Simulation summary

AlN₉ in R3̄, No. 148 | DFT (r2SCAN) | density: 1.26 g/cm³ | energy above competing phases: 569 meV/atom | cohesive energy: 4.44 eV/atom
MoSSe in P3m1 | HSE03 | theoretical band gap: 0.45 eV; vs experiment: MoSSe (P3m1): optical gap = 1.68 eV (film, 1 layer, photoluminescence)
Ta₅Ti₃C₄ in P3m1, No. 156 | PET-OMat-S (machine-learned potential) | elastic constant C44: 15.07 GPa | Poisson's ratio (Hill average): 0.442 | longitudinal speed of sound in a polycrystal: 4.551 km/s | transverse speed of sound in a polycrystal: 1.470 km/s | elastic Debye temperature: 209.1 K
α-GeTe, -2% (0001) biaxial strain | rSCAN | energy relative to the unstrained cell: 6.492 meV/atom | mean in-plane stress, positive in tension: -1.849 GPa